{"formula": "CsTmCoS3", "sg": "Cmcm", "case": "at 300 K", "xc": "r2SCAN+rVV10", "κ_lat (a axis) [W/(m K)]": 4.6, "lattice thermal conductivity κ_l in the b direction [W/(m K)]": 0.99, "lattice thermal conductivity along [001] [W/(m K)]": 2.5}
{"formula": "InGa7P2As6", "sg": "Cmm2", "case": "neutral Ga interstitial, 32-atom cell, from the pure elements", "xc": "HSE06", "remark": "doubtful: it includes the strain energy of another functional's geometry", "ΔE_f [eV]": 3.68}
{"formula": "UCuC2", "sg": "P4/nmm", "xc": "MACE-MPA-0 (machine-learned potential)", "remark": "without LO-TO splitting", "highest optical phonon frequency at Γ [cm^-1]": 1071}
{"formula": "Mg1 S2 Zn1", "sg": "Pmn2_1", "xc": "r2SCAN", "Fröhlich polaron constant α of conduction electrons": 0.736, "e⁻ polaron binding energy [meV]": 35, "electron-polaron mass m_pol [mₑ]": 0.28, "α_h": 1.57, "h⁺ polaron binding energy [meV]": 75}
{"formula": "Mg3 Pt1 Y1", "sg": "P2_1/m", "xc": "r2SCAN", "mean Y Bader volume [Å3]": 17.7, "mean Mg Bader volume [Å3]": 15.6, "mean Pt Bader volume [Å3]": 46.5}
{"formula": "Br1 Mo1 S1 Se3", "sg": "P-1", "xc": "r2SCAN+rVV10 shifted to the HSE06 gap", "principal index of refraction at λ = 589 nm with vibration direction 12° from c": 3.02, "index of refraction for a-polarized light (589 nm)": 3.55, "refractive index at 589 nm nearly normal to the ac plane": 3.84}
{"formula": "Bi1 O6 V1 Zn2", "sg": "P-1", "case": "antisite vanadium on the zinc sublattice, site 2i at 0.28 0.39 0.67, in the growth that favours it most", "xc": "r2SCAN with HSE06 band edges", "midgap formation energy [eV]": 0.05}
{"formula": "wurtzite AlSb", "xc": "r2SCAN", "calculated E_g (direct) [eV]": 1.380, "measured": "AlSb (F-43m): smallest direct gap 2.22 eV"}